Calculated properties

Task: estimate the HSE06 result for Sr2GeF8 (C2/m).
Answer: calculated bandgap energy 7.7 eV

Q: What does LDA give for monoclinic MgZnSb2O7 (C2)?
A: The calculated bandgap energy is 1.4 eV.

Task: estimate the r2SCAN result for LaYNb2O8 (I-4).
Answer: calculated bandgap energy 4.4 eV

Task: estimate the HSE06 result for monoclinic ZnPbHg6S8 (Pm).
Answer: calculated bandgap energy 0.9 eV

Task: estimate the HSE12s result for tetragonal InMnSn (P4/nmm).
Answer: calculated bandgap energy 0.0 eV

Q: What does HSE06 give for monoclinic HfZrTiNi2Pd2As4 (Pm)?
A: The calculated bandgap energy is 0.0 eV.

Q: What does HSE06 give for monoclinic WSeTe (Cm)?
A: The calculated bandgap energy is 1.1 eV.

Q: What does HSE06 give for cubic Ti6PtIn (Pm-3) (at 6 GPa)?
A: The calculated bandgap energy is 0.0 eV.

Q: What does HSE06 give for trigonal NaAgMnTe2 (P3m1)?
A: The calculated bandgap energy is 1.8 eV.

Task: estimate the HSE06 result for hexagonal Eu4OI6 (P63mc).
Answer: calculated bandgap energy 3.2 eV

Q: What does HSE06 give for monoclinic GdRhCl6 (C2)?
A: The calculated bandgap energy is 3.3 eV.

Q: What does HSE06 give for hexagonal Hf3Ru3Ge2Si (P-62m)?
A: The calculated bandgap energy is 0.0 eV.

Task: estimate the r2SCAN result for tetragonal ScMn4B4 (P42/n).
Answer: calculated bandgap energy 0.0 eV

Q: What does HSE06 give for tetragonal HfGeO4 (P-421m)?
A: The calculated bandgap energy is 4.4 eV.

Q: What does sX-LDA give for orthorhombic Ca2VO4 (Pbam) (spins ferromagnetic)?
A: The calculated bandgap energy is 3.8 eV.

Task: estimate the GLLB-SC result for rhombohedral Tl2S (R3) (on the r2SCAN+rVV10 structure).
Answer: calculated bandgap energy 1.8 eV
Measurements on it find a band gap of 1.12 eV (anti-CdI2-type superstructure, optical absorption).

Q: What does r2SCAN+U give for CaFeSiO5 (C2/c)?
A: The calculated bandgap energy is 0.1 eV.

Task: estimate the HSE06 result for tetragonal RbSrI2Br (P4/mmm).
Answer: calculated bandgap energy 4.5 eV

Q: What does r2SCAN give for Ba2Cu3F10 (C2/m)?
A: The calculated bandgap energy is 0.1 eV.

Task: estimate the HSE06 result for Tl2USbTe4 (P2/m).
Answer: calculated bandgap energy 0.6 eV

Task: estimate the HSE06 result for cubic Fe2CrGe (F-43m).
Answer: calculated bandgap energy 0.0 eV

Task: estimate the BEEF-vdW result for triclinic Li2InAlSeS3 (P1) (-1.6% biaxial strain in the (001) plane).
Answer: calculated bandgap energy 2.6 eV

Q: What does r2SCAN+rVV10 give for monoclinic Au2SbI (P21/m)?
A: The calculated bandgap energy is 0.0 eV.

Q: What does HSE06 give for Lu2PtAl (Amm2)?
A: The calculated bandgap energy is 0.0 eV.